First-principles data

compound, space group, case, functional, remark, calculated bandgap [eV], expt.
Ti4TaC5, "I4/m, #87", at 15 GPa, WC, -, 0.00, -
KZn4(BO3)3, P2/c, on the r2SCAN structure, G₀W₀@r2SCAN, -, 5.91, -
LaPuH5, "Cc, #9", -, HSE06, "HSE06 closes the semilocal gap, though in our runs on magnetic salts it nearly always widened so narrow a gap, so its electrons may have settled in another state", 0.00, -
C4H5N3O2, "P21/c, #14", -, HSE06, -, 5.18, -
Ta2ZnAl, "Amm2, #38", -, HSE06, -, 0.00, -
ordered Cs0.5K0.5InF3, "R3, #146", -, HSE06, -, 4.10, -
AgMnInTe3, "P1, #1", +1.5% biaxial strain in the (100) plane, r2SCAN, -, 0.81, -
Nb4O5, P42/nmc, -1.6% biaxial strain in the (110) plane, PBEsol+DMFT, -, 0.00, -
CaSn(CO3)2, "P1, #1", -, HSE06, -, 4.85, -
BiSCl, P3m1, -, HSEsol, -, 2.23, BiSCl (Pnma): band gap = 1.89 eV (experimental value quoted from Springer Materials)
cinnabar-type mercury(II) selenide, -, -, GW (G₀W₀@HSE06), -, 1.74, HgSe (F-43m): band gap = 0.0 eV (zero-gap material)
Sr2LaPaO6, "P21/c, #14", -, HSE06, -, 5.42, -
CdZn6S7, "R3m, #160", -, HSE06, -, 2.77, -
K2CuAuCl6, "I4/mmm, #139", -, HSE06, -, 0.51, -
B6Sb, "R-3m, #166", -, HSE06@PBE, -, 2.85, -
Ti3O3N2, Cmcm, -, HSE06, -, 3.44, -
ordered SnS1.5Se0.5, "P-1, #2", +1.6% biaxial strain in the (100) plane, PBEsol+D3, -, 0.69, -
KDyGe2O6, "C2/c, #15", -, HSE06, 4f levels left out, 5.44, -
Fe2Ge, "I4/mmm, #139", -, HSE06, -, 0.00, -
TiNb, "P4/nmm, #129", "(001) slab, 19.3 Å film", LDA, -, 0.00, -
Ca5B3O9F, "Cm, #8", +0.75% uniaxial strain along [010], MVS, -, 5.22, -
Li2SnF6, P42/mnm, "(001) surface, 18.4 Å film", HSE06, -, 7.75, -
trigonal elemental selenium, "P3121, #152", -1.5% biaxial strain in the (10-10) plane, r2SCAN+D4, -, 1.28, unstrained Se (P3121): band gap = 1.75 eV (300 K)
Li9BiSb2, "Immm, #71", -, LAK, -, 0.80, -